First-principles data

DFT (r2SCAN) run on Ba3Ca5Sr4 [P-1] (remark: metallic, and in good metals electrons carry most of the heat) finished: bulk modulus divided by modulus of rigidity = 2.08, longitudinal sound velocity v_L = 2.74 km s⁻¹, transverse acoustic velocity = 1.48 km s⁻¹, average sound speed v_avg = 1.66 km s⁻¹, T_Debye = 131 K, κ_min = 0.22 W/m-K
hybrid DFT (HSE06) run on CaCd2NpO6 [R3] finished: theoretical energy band gap = 3.8 eV
DFT (r2SCAN) run on GeLa2Pt4Sb3 [P-4m2] finished: plasma frequency ω_p = 3.91 eV, rms Fermi velocity ⟨v_F²⟩^(1/2) = 5.69 ×10⁵ m/s, ρ_0 × λ = 19.9 ×10⁻¹⁶ Ω m², lowest plasma frequency ω_p = 2.85 eV, largest intraband plasma frequency = 4.35 eV, product of resistivity and electron mean free path along the most favourable axis = 16.6 ×10⁻¹⁶ Ω m²
r2SCAN+rVV10 run on N2Sr6Te3 [R-3c] finished: effective mass of conduction electrons within the a–b plane = 0.57 m0, electron mass parallel to the c-axis = 0.48 m0
r2SCAN+rVV10 run on AlCo2Ni [P4/mmm], ε_[110] = -3%, uniaxial finished: density of electronic states g(E) within roughly 0.2 eV on either side of the Fermi level = 0.659 states/eV per atom, average Fermi velocity = 2.600 10⁵ m/s, spin polarisation in the vicinity of the Fermi level = -62.79 %, largest atomic spin magnetic moment = 1.660 μB
hybrid DFT (HSE06) run on (110)-oriented Cu2GaInS4 surface [I-4], terminated by S over CuGa, from the bulk band edges finished: surface ionization potential = 6.0 eV
DFT (r2SCAN) run on L21 Co2FeSi, (001) plane strained biaxially by +2.25% finished: total magnetic moment per atom = 1.5 μB per atom [measured: unstrained Co2FeSi (full Heusler L21, Fm-3m): saturation moment per atom 1.488 μB]
r2SCAN+rVV10 run on Mg3SnTe4 [I-42m] finished: electron effective mass for density of states calculations = 0.84 m0, electron effective density of states (Nc) at 300 K = 1.9e+19 cm⁻³, energy of the next conduction band above the lowest one = 0.00 eV, hole effective mass m_p* = 0.76 m0, hole DOS mass m_dh = 3.1 m0, effective valence band density of states (300 K) = 1.4e+20 cm⁻³
DFT (PBEsol) run on Mn2CoAl2B2 [Cmmm], (100) surface, 5.7 Å film finished: surface energy per unit area = 3.3 J/m^2
DFT (r2SCAN) run on ordered In0.25Al0.75N [Cm] finished: G-modulus = 103 GPa, Young's modulus of elasticity = 261 GPa
r2SCAN+rVV10 run on C14H19BF2O3 [P-1] finished: formation energy relative to the convex hull = 107 meV atom⁻¹, cohesive energy per atom = 4.82 eV atom⁻¹, crystallographic density D_x = 1.51 g/cc
DFT (r2SCAN) run on CoGe2MnSc [I-4m2] finished: interband imaginary permittivity ε″ at 0.5 eV = 34, interband imaginary permittivity ε″ at 0.75 eV = 29, interband imaginary permittivity ε″ at 1 eV = 36, interband imaginary permittivity ε″ at 1.25 eV = 26, interband imaginary permittivity ε″ at 1.5 eV = 19, interband imaginary permittivity ε″ at 2 eV = 17